compound	space group	system	functional	result	lab value
MgCdSSe	#8	Cu-on-Mg substitution (next to 1 S and 3 Se), on 1 of 8 sublattice sites	r2SCAN meta-GGA	length of lattice vector a 15.36 Å; unit-cell parameter b 4.159 Å; c-axis length 7.167 Å; ⟨d⟩ from the doped site to its 4 NNs 2.404 Å; ΔV/V (per-atom volumes) -1.438 %	-
Ti2GaGe3	Amm2	+0.8% biaxial strain in the (001) plane	r2SCAN meta-GGA	length of lattice vector a 3.697 Å; unit-cell parameter b 3.689 Å; c-axis length 14.12 Å; ρ 6.612 g cm⁻³; average nearest-neighbor distance 2.623 Å; shortest Ge–X distance (X in the first shell) 2.596 Å	-
V3B4	Immm	+3% uniaxial strain along [001]	r2SCAN meta-GGA	length of lattice vector a 2.961 Å; unit-cell parameter b 3.008 Å; c-axis length 13.56 Å; ρ 5.392 g cm⁻³; average nearest-neighbor distance 1.970 Å; shortest B–X distance (X in the first shell) 1.764 Å	V3B4 (Immm): a = 2.982, b = 3.06, c = 13.225 Å (295 K, diffraction, on the paper's own axes); unstrained V3B4 (Immm): density 5.427 g/cm³ (X-ray density)
Mg5ZnO6	P-6m2	at 4 GPa	r2SCAN meta-GGA	length of lattice vector a 3.446 Å; c-axis length 12.51 Å; ρ 3.651 g cm⁻³; average nearest-neighbor distance 1.990 Å; shortest O–X distance (X in the first shell) 1.990 Å; longest O–X distance (X = first-shell neighbor) 2.126 Å	-
Y2Ni3AlSi4	#115	-	r2SCAN meta-GGA	length of lattice vector a 3.910 Å; c-axis length 9.969 Å	-
Hf2Nb2WC5	#160	ε_biax = +1.6% in the (0001) plane	r2SCAN meta-GGA	length of lattice vector a 3.245 Å; c-axis length 38.67 Å; ρ 11.11 g cm⁻³; average nearest-neighbor distance 2.262 Å; shortest C–X distance (X in the first shell) 2.221 Å; longest C–X distance (X = first-shell neighbor) 2.316 Å	-
Nb5BSi3	P63/mcm	-	r2SCAN meta-GGA	length of lattice vector a 7.632 Å; c-axis length 5.267 Å	-
1T-tantalum diselenide	-	-2% [1-100] uniaxial strain	r²SCAN+D3(BJ)	length of lattice vector a 3.434 Å; c-axis length 6.304 Å; ρ 8.640 g cm⁻³; average nearest-neighbor distance 2.579 Å; shortest Ta–X distance (X in the first shell) 2.579 Å; longest Ta–X distance (X = first-shell neighbor) 2.589 Å	unstrained TaSe2 (1T, P-3m1): density 8.569 g/cm³; unstrained TaSe2 (CdI2 type, P-3m1): a = 3.48 Å